First-principles data

When Ag$_{2}$AlBTe$_{3}$Se (P1) is calculated with PET-OMAD-S (machine-learned potential), the ΔE$_{f}$ is -0.09 eV/atom. When AgInZrS4 (Imma) is calculated with r2SCAN shifted to the HSE06 gap, the static refractive index n(0) is 2.80, the high-frequency dielectric constant ε$_{∞}$ is 7.86, the refractive index at 589 nm is 3.29, the long-wavelength Δn is 0.123, the birefringence value (Δn) at λ = 589 nm is 0.209 and the absorption threshold for vertical transitions at α = 1 μm⁻¹ is 1.62 eV. We ran r²SCAN on Nb$_{3}$CSb (Cmcm) and found that its DOS at E$_{F}$ is 0.50 per eV per atom. We ran r2SCAN+rVV10 on Re(0001) on TaN(10−10) (tungsten carbide structure) and found that its W$_{sep}$ is 3.16 J/m2, its work of adhesion W$_{ad}$ (at most 2γ_metal) is 3.16 J/m2, its equilibrium contact angle is 91 degrees and its vertical distance across the interface is 1.93 Å. In the lab, SnO2 (P42/mnm) shows a band gap of 3.6 eV (300 K, optical). When tetragonal rutile tin(IV) oxide is calculated with HSE06, the calculated bandgap energy is 2.80 eV. When CrFeAs (P-62m) is calculated with r²SCAN, the Bader volume averaged over Cr sites is 11.9 Å^3, the Bader volume averaged over Fe sites is 12.1 Å^3 and the Bader volume averaged over As sites is 19.6 Å^3. When Ca$_{2}$PtSnO$_{6}$ (P2$_{1}$/c) is calculated with r2SCAN + spin-orbit coupling, the intrinsic σ/τ at 900 K is 0.00078 ×10¹⁸ per Ω m s. We ran HSE06 on Be2SnGeP4 (P2221) and found that its calculated bandgap energy is 1.56 eV. When ordered YPt$_{2}$Ga$_{1.5}$Al$_{0.5}$ (P$\bar{4}$m2) is calculated with r²SCAN, the volume per atom is 18.2 Å^3/atom. When a (001)-oriented surface of YIrO$_{4}$ (P2$_{1}$/c) (3.6 Å slab) is calculated with SCAN+rVV10, the surface ionization potential is 5.29 eV. When ZrAgZn$_{11}$ (C2/m) is calculated with r²SCAN, the wavelength of the dip in R(λ) is 530 nm and the reflectance at the dip minimum is 55 %. When a 2D slab of Hf$_{2}$PtSe$_{4}$Te$_{2}$ (Cm) (2L) is calculated with PET-MAD-S 1.6+D3(BJ) (machine-learned potential), the energy of cleavage is 0.40 J/m2. We ran GFN1-xTB (tight binding) on niobium(IV) sulfide (R$\bar{3}$m) (ε$_{biax}$ = -1% in the (0001) plane) and found that its min. optical phonon freq. at Γ (imag. as negative) is 167.9 cm-1. When antiperovskite Y$_{3}$TlC is calculated with r²SCAN, the EFG V$_{zz}$ (Y) is -22.4 ×10²¹ V/m², the asymmetry parameter of the electric field gradient at Y is 0.00, the EFG V$_{zz}$ (Tl) is 0.00 ×10²¹ V/m² and the EFG V$_{zz}$ (C) is 0.00 ×10²¹ V/m². We ran HSE06 on dirubidium disulfide (P$\bar{6}$2m) and found that its calculated min. direct gap is 2.83 eV and its calculated band gap with SOC is 2.66 eV. We ran r²SCAN on Zr$_{2}$S$_{3}$ (C2/m) (remark: metallic, and in good metals electrons carry most of the heat) and found that its ratio of bulk to shear moduli (K/G) is 1.70, its longitudinal wave speed c$_{L}$ is 5.78 km s⁻¹, its transverse sound velocity is 3.32 km s⁻¹, its Debye velocity is 3.69 km s⁻¹, its θ$_{D}$ is 401 K and its κ$_{min}$ is 0.92 W/(m K). We ran r2SCAN with HSE06 band edges on Mg vacancy in Mg4P6N12S (I-43m) and found that its emission FWHM at room temperature for electron capture in charge state -1 is 0.54 eV. When LiRhSnO$_{4}$ (Imma) is calculated with r2SCAN shifted to the HSE06 gap, the refractive index along the a axis at 589 nm is 2.19, the refractive index at 589 nm for light polarized along b is 2.09 and the refractive index along the c axis at 589 nm is 2.10. We ran r²SCAN on MgTi$_{3}$Ni$_{4}$ (R$\bar{3}$m) and found that its C$_{abs}$/V of a small sphere in water (400–700 nm) is 11 μm²/μm³ and its C$_{abs}$/V of a small sphere in water (700–1350 nm) is 8.0 μm²/μm³. We ran HSE06 on KN$_{3}$H (P1) and found that its volume per atom is 17.6 Å^3/atom. We ran r2SCAN+rVV10 on CuZn$_{2}$AlSe$_{4}$ (I$\bar{4}$2m) and found that its calculated bandgap energy is 1.50 eV. When Pt$_{2}$AuGa$_{2}$ (P4/mbm) is calculated with r²SCAN, the spectral reflectance R(λ) at 450 nm is 56 %, the spectral reflectance R(λ) at 550 nm is 54 %, the spectral reflectance R(λ) at 633 nm is 57 % and the spectral reflectance R(λ) at 650 nm is 57 %. When SrRuZn$_{3}$ (C2/m) is calculated with r²SCAN, the avg. Bader charge (Sr) is 1.33 e, the avg. Bader charge (Ru) is -0.89 e and the avg. Bader charge (Zn) is -0.15 e. When cubic SrPo(100) with a cubic Co(100) overlayer is calculated with r2SCAN+rVV10, the shortest interatomic distance across the interface is 3.00 Å and the interface dipole potential step ΔV is 1.59 eV.